DFT results

Measurements on AuI (P42/ncm) find a volume of 32.48 Å³/atom (diffraction). According to r2SCAN+rVV10, gold(I) iodide [P4₂/ncm] has a cell volume per atom of 31.9 Å3/atom.
According to r2SCAN meta-GGA, ZnMo₂O₇ [P2₁] has a bulk modulus K of 7 GPa.
At the r2SCAN+U level, Rb₄Fe₂O₅ [C2/c] shows an energy offset ΔE to the next same-spin valence band of 0.00 eV.
At the r2SCAN with HSE06 band edges level, the point defect C_P in gamma-manganese tetraphosphide (site 4a at 0.29 0.06 0.52) shows a ZPL (h⁺ capture at q = -1) of 1.03 eV, a reorganization energy for hole capture by the q = -1 defect of 0.14 eV, an average phonon energy ⟨ħω⟩ for hole trapping at a defect of charge -1 of 49 meV, a Huang–Rhys factor S (lower bound, hole capture, q = -1) of 3.0, a classical energy barrier for hole capture by multiphonon emission at charge -1 of 1.37 eV and an Eem (radiative h⁺ capture, initial charge -1) of 0.89 eV.
According to EAM (force field), NiAu₃ [P4/mmm] (-1.5% biaxial strain in the (001) plane) has a cell volume per atom of 15.5 Å3/atom.
At the r2SCAN, harmonic level, TiTaN [P3m1] shows a lowest zone-center optical phonon frequency from r2SCAN (imaginary modes shown as negative) of 160 cm⁻¹, a r2SCAN wavenumber of the highest optical mode at Γ excluding the non-analytical term of 565 cm⁻¹, a lowest wavenumber of the cell-doubling phonons calculated with r2SCAN (negative if imaginary) of 80 cm⁻¹, a r2SCAN most negative phonon frequency (0 if no imaginary modes) of 0 cm⁻¹, a maximum phonon energy ħω_max (r²SCAN) of 590 cm⁻¹ and a r2SCAN phonon frequency averaged over all modes of 325 cm⁻¹.
According to HSE06 hybrid DFT, the neutral point defect P_In (site 2 of 3) in In₇GaP₈ [Fmm2] (32-atom cell, from the pure elements) has an energy of formation of 2.86 eV.
According to r2SCAN+U, LiBaTiF₆ [C2/c] has a principal EFG component Vzz at the Li site of -0.03 ×10²¹ V/m², a lithium electric field gradient (EFG) asymmetry parameter of 0.40, an absolute value of eQV_zz/h at the lithium nucleus of 0.029 MHz, a highest Li NQR frequency of 0.015 MHz, a principal EFG component Vzz at the Ba site of -7.78 ×10²¹ V/m² and a barium electric field gradient (EFG) asymmetry parameter of 0.39.
At the r2SCAN+rVV10 level, amorphous Si₀.₈₃Zn₀.₁₇O₁.₈₃ (remark: a learned potential made the glass; the cells have voids; this method failed its lab check; its conductivities tend to be low) shows a κAF(100 K) of 0.422 W m-1 K-1, a κAF(150 K) of 0.574 W m-1 K-1, a κAF(200 K) of 0.680 W m-1 K-1, a κAF(250 K) of 0.757 W m-1 K-1, a κAF(400 K) of 0.895 W m-1 K-1 and a κAF(500 K) of 0.947 W m-1 K-1.
At the DFT (PBEsol) level, TiCoSi [F4̄3m] shows a heat of formation of -0.62 eV per atom.
At the r2SCAN meta-GGA level, Mg₂Ag₈Sn [C2/m] shows a calculated energy gap of 0.00 eV.
According to r2SCAN+U, Cs3Fe2F9 [P63/mmc] has a heat of formation of -2.89 eV per atom.
According to HSE06 hybrid DFT, CsLuSe₂ [R3̄m] has a calculated minimum direct band gap of 3.28 eV, a calculated SOC-corrected band gap of 2.39 eV and a calculated smallest same-k valence-to-conduction gap with SOC of 3.10 eV.
At the r2SCAN meta-GGA level, Mg₂Pt₃In₂ [R3̄m] shows a bulk modulus K of 120 GPa.
According to r2SCAN meta-GGA, Tl₂TiO₃ [Pnma] has a B/G ratio of 1.74, a compressional wave velocity of 2.51 km s⁻¹, a shear wave velocity of 1.43 km s⁻¹, a mean sound speed of 1.59 km s⁻¹, a ΘD of 176 K and a κ_min of 0.41 W m-1 K-1.
At the DFT-LDA level, Ag₂RuBr₆ [R3̄] (remark: doubtful) shows a heat of formation of -0.68 eV per atom.
According to r2SCAN+rVV10, monolayer PtTe2 on Re(0001) has a Wad (unrelaxed) of 1.71 J/m2, a vertical separation dz at the interface of 2.55 angstrom, a WF of the contact of 5.12 eV and a vacuum level with the sheet relative to that without it of -0.486 eV.
According to r2SCAN meta-GGA, CsRb₄Zn₃F₁₂ [Im3̄m] has a cell volume per atom of 16.9 Å3/atom.
According to HSE06 hybrid DFT, the (010) surface of Ba4Mn3O10 [Cmce] (ending in BaO over Mn, from the bulk band edges) has a conduction band minimum below the vacuum level of 0.97 eV.
According to r2SCAN meta-GGA, Ag₂InGaO₄ [P3̄m1] (at 600 K) has a frequency at 50% cumulative lattice thermal conductivity for 100 nm grains of 101 cm⁻¹ and a frequency at 90% cumulative lattice thermal conductivity for 100 nm grains of 245 cm⁻¹.
At the r2SCAN+rVV10 level, VSe₅ [Cmcm] (at 600 K) shows a cubic anharmonic force as a percentage of the harmonic force at classical thermal displacements of 24, a Γ_4ph as a percentage of Γ_total for heat-carrying phonons of 13 and a percentage of lattice thermal conductivity from wave-like tunnelling of 7.
At the HSE06 with spin–orbit coupling level, electron transport in molybdenum sulfide selenide [P3̄m1] shows a maximum S²σ/τ at 300 K of 35 ×10¹⁰ W/(m K² s), a maximum S²σ/τ at 600 K of 72 ×10¹⁰ W/(m K² s) and a maximum S²σ/τ at 900 K of 92 ×10¹⁰ W/(m K² s).
According to r2SCAN meta-GGA, a (101) slab of Sc₄HfAg₃ [P4/mmm] (terminated by Sc over Ag) has a work function φ of 3.54 eV.
According to HSE06+D3, PSF3 [Pmn21] (at 0.5 GPa) (remark: doubtful: two programs disagree under rVV10) has an a of 6.654 angstrom, a unit cell dimension c of 4.756 angstrom and a relative volume variation of -5.953 %.
According to r2SCAN and r2SCAN+rVV10, potassium lanthanum sulfide [R3̄m] has an ε∞ of 4.39, an ionic dielectric constant ε_ion of 7.20, an optical index n of 2.10, a birefringence of 0.262, a reflectance in the transparent region below the gap of 0.125 and a high-frequency polarizability α∞ of 14.5 Å³ per formula unit.
At the r2SCAN meta-GGA level, a (001) slab of U₂PdGa₃ [Cm] shows a surface energy σ of 1.37 J/m2.
According to r2SCAN+U+rVV10, InCrBr₆ [C2] has a principal EFG component Vzz at the In site of 1.25 ×10²¹ V/m², an indium electric field gradient (EFG) asymmetry parameter of 0.42, an absolute value of eQV_zz/h at the indium nucleus of 23.3 MHz, a highest In NQR frequency of 3.82 MHz, a principal EFG component Vzz at the Cr site of -0.26 ×10²¹ V/m² and a chromium electric field gradient (EFG) asymmetry parameter of 0.08.
At the r2SCAN meta-GGA level, Pt₃Ga₂Sb [Cmcm] shows a principal EFG component Vzz at the Ga site of 3.06 ×10²¹ V/m², a gallium electric field gradient (EFG) asymmetry parameter of 0.75, an absolute value of eQV_zz/h at the gallium nucleus of 12.7 MHz, a highest Ga NQR frequency of 6.90 MHz, a principal EFG component Vzz at the Sb site of -3.52 ×10²¹ V/m² and an antimony electric field gradient (EFG) asymmetry parameter of 0.86.
At the r2SCAN+rVV10 level, Cs₂NaAlSb₂ [Ibam] shows an Al–Sb nearest-neighbor distance of 2.75 angstrom, a Na–Sb nearest-neighbor distance of 3.16 angstrom and a Cs–Sb nearest-neighbor distance of 3.77 angstrom.
At the r2SCAN+U level, Ni2MoO6 [P-3] shows a ρ of 4.38 g/cm^3 and an energy above the lowest-energy combination of other phases of 58 meV/atom.
According to r2SCAN with spin–orbit coupling, K₆O(AsO₄)Cl [F4̄3m] has an energy separation of the spin-split valence bands of 0.00 meV and a conduction-band spin splitting of 0.00 meV.
According to r2SCAN+U, BeCr2O4 [Pnma] (at 300 K) has a cubic anharmonic force as a percentage of the harmonic force at classical thermal displacements of 13, a Γ_4ph as a percentage of Γ_total for heat-carrying phonons of 2 and a percentage of lattice thermal conductivity from wave-like tunnelling of 1.